Calculated properties

formula & symmetry & system & theory & remark & result & measured \\
\hline
Ba2ZnSe3 & Pnma, no. 62 & - & HSE06 & - & calculated bandgap energy 2.7 eV & - \\
BaGa2UCl8 & Pmmm & - & r2SCAN+rVV10 & - & energy above the convex hull 132 meV/atom; atomization energy per atom 3.95 eV/atom; calculated density 3.93 g/cm³; ΔEf with SOC -1.883 eV/atom & - \\
Sc2ZrN3 & C2/m & - & r2SCAN & - & calculated bandgap energy 0.0 eV & - \\
TiNi7 & P-6m2, no. 187 & - & r2SCAN & - & bulk resistivity times mean free path along the axis where the product is largest 10.9 ×10⁻¹⁶ Ω m²; current spin polarization 3 % & - \\
Ag3HfS4 & P-43m & - & r2SCAN+rVV10 & - & calculated bandgap energy 0.0 eV & - \\
junction between GaSb and AlxGa1−xSb (x = 0.9375) (substrate: GaSb(001)) & - & - & HSE06+SOC & - & CBO (Al0.9375Ga0.0625Sb relative to GaSb) 0.414 eV; VBO (GaSb relative to Al0.9375Ga0.0625Sb) 0.420 eV; calculated band gap Eg of GaSb 0.589 eV; calculated band gap Eg of Al0.9375Ga0.0625Sb 1.423 eV & - \\
1L-MoTe2/1L-ZrSSe & - & - & r2SCAN+rVV10 & unreliable, as it has next to no gap & interlayer binding energy 15.9 meV/Å^2; vertical distance between the layers 3.63 Å; interface dipole -0.207 eV & - \\
Pd7B4 & C2/c, no. 15 & (111) surface & r2SCAN & - & E_surf 1.5 J/m² & - \\
TiNb2C2 & C2/c, no. 15 & - & r2SCAN & - & shear modulus μ 100 GPa; tensile modulus 258 GPa & - \\
delafossite ScCuO2 & R-3m & - & SevenNet-0 (machine-learned potential) & - & average volume per atom 13 Å3/atom & volume = 12.75 Å³/atom (diffraction) \\
HgVO3 & P-1, no. 2 & - & r2SCAN+rVV10 & - & center-to-center distance between adjacent layers in the bulk 4.01 Å; shortest interlayer contact 2.72 Å & - \\
interface between Tl and GaSb(001) & - & - & r2SCAN with HSE06 band edges & this method failed a lab check: a barrier's change between two contacts on one III–V crystal; this method failed a lab check: a barrier's change between two nitrides or other such compounds on Si or Ge & n-type Schottky barrier height 0.51 eV; p-type Schottky barrier height 0.03 eV & - \\